a-(ZnO)0.655(In2O3)0.13(WO3)0.215
functional: r²SCAN with HSE06's shift
remark: a learned potential made the glass
theoretical E_g (Tauc): 3.24 eV
refractive index at 633 nm: 2.047

Ba2GaSbS5 (Pnma), at 300 K
functional: r²SCAN+rVV10
50% thermal conductivity accumulation frequency at 100 nm grain size: 36 cm-1
90% thermal conductivity accumulation frequency at 100 nm grain size: 80 cm-1

AuBe5-type ZrNi5, (100) facet, 2 Ni termination above Zr and, on the other side, Ni termination above 2 Ni
functional: DFT-r2SCAN
mean surface energy γ: 2.43 J/m^2
mean tensile surface stress averaged over in-plane directions: 1.7 N/m

farringtonite-type cobalt phosphate (P21/c), single O ↔ P site swap, charge: 0
functional: r²SCAN+U
remark: ends as another defect, in which an exchanged atom lies far from the site that it was given
site-exchange energy for two neighboring atoms: 9.23 eV

MgAg4Sb2 (R-3m)
functional: DFT-HSE06
theoretical band gap: 0.00 eV

NiPd2Sb2 (Ibam)
functional: DFT-r2SCAN
formation energy from the elements: -0.37 eV atom⁻¹

ZnFeCrO4 (Imma)
functional: DFT-r2SCAN
calculated density: 5.37 g/cm3
signed distance to the hull of all other phases (positive above): 13 meV per atom
cohesive energy: 4.95 eV atom⁻¹

RuCo4Ga3 (P4/mmm)
functional: DFT-PBEsol
theoretical band gap: 0.00 eV

MoPtCu (P-6m2)
functional: DFT-PBEsol
direction-averaged resistivity scaling figure of merit (ρ_0λ): 11.76 10⁻¹⁶ Ω m²
basal-plane ρλ: 15.92 10⁻¹⁶ Ω m²
ρλ figure of merit for c-axis transport: 7.731 10⁻¹⁶ Ω m²
Poisson's ratio ν_H in the Hill approximation: 0.313
polycrystalline longitudinal sound velocity: 5.398 km s⁻¹
polycrystalline transverse sound velocity: 2.817 km s⁻¹

TmPO4 (I41/amd)
functional: r²SCAN0
compression modulus: 171 GPa
expt.: bulk modulus = 144 GPa (zircon, 300 K, high-pressure XRD)

Cs3KTe2Cl8I4 (P-4m2)
functional: RS-DDH
absorption edge at α = 10 μm⁻¹: 3.731 eV
reflectance at 589 nm: 12.52 %
refractive index at 589 nm: 2.095
Im(ñ) at 589 nm: 0.000
refractive index at 193 nm: 1.612
Im(ñ) at 193 nm: 1.053

CsSrCrCl6 (P312)
functional: r²SCAN+U+rVV10
ΔE_hull: 92 meV per atom
calculated density: 2.64 g/cm3